DFT results

* Ba₇CuFe₆F₃₄ (C2/m, monoclinic): r2SCAN+U valence-band separation Ev1 − Ev2 within the VBM spin channel 0.68 eV, energy separation between the spin-up and spin-down valence-band maxima 0.82 eV
* C6H6N2S (P21/c): r2SCAN+rVV10 hole effective mass along the a axis 3.5 mₑ, b-axis hole effective mass 21 mₑ
* PtTeS (C2/m, monoclinic): r2SCAN+rVV10 Fermi-level density of states g(EF) in the presence of SOC 0.18 per eV per atom
* C₁₂H₁₀Co₂O₁₁S₂ (C2/c, monoclinic): r2SCAN+rVV10 average volume per atom 10 A^3/atom [observed: volume = 10.50 Å³/atom (173 K, diffraction)]
* Cu2BeSnSe4 (I-4), F on Se's site, in the growth that favours it most: r2SCAN with HSE06 band edges formation energy at the VBM for charge state -1 2.38 eV
* Pt5InSb (P4/mmm): HSE06 calculated band gap 0.0 eV
* Ti₂ReZn (P4/mmm, tetragonal): r²SCAN unscreened Drude ħω_p 3.71 eV, minimum principal-axis bare plasma energy ħω_p,min 3.63 eV, lowest plasmon frequency 15.68 eV, fraction of incident sunlight absorbed by an opaque specimen 47 %, T_lum (film thickness 10 nm) 21 %, bandwidth of hyperbolic dispersion 0.00 eV
* Ca₃Bi₄ (Cmcm, orthorhombic): r2SCAN+rVV10 average QTAIM charge of Ca 1.38 e, average QTAIM charge of Bi -1.04 e
* TiSnO4 (Cmmm): HSE06 calculated minimum direct energy gap 3.41 eV, calculated Eg^SOC 3.41 eV, calculated spin-orbit-corrected direct band-gap energy 3.41 eV
* NiTe₆O₁₃ (R3̄, rhombohedral): r2SCAN+U 2p orbital population per O atom (occupied states) 5.0, O 2p-band center vs. VBM (occupied states) -2.99 eV
* MnPd₄Au (C2/m, monoclinic): r²SCAN elastic constant C44 46.8 GPa, elastic constant C55 47.2 GPa, elastic constant C66 58.9 GPa, elastic constant C15 21.3 GPa, elastic constant C25 -25.7 GPa, elastic constant C35 -1.1 GPa
* Rb2TlI3 (C2/m): r2SCAN+rVV10 average QTAIM charge of Rb 0.82 e, average QTAIM charge of Tl 0.61 e, average QTAIM charge of I -0.75 e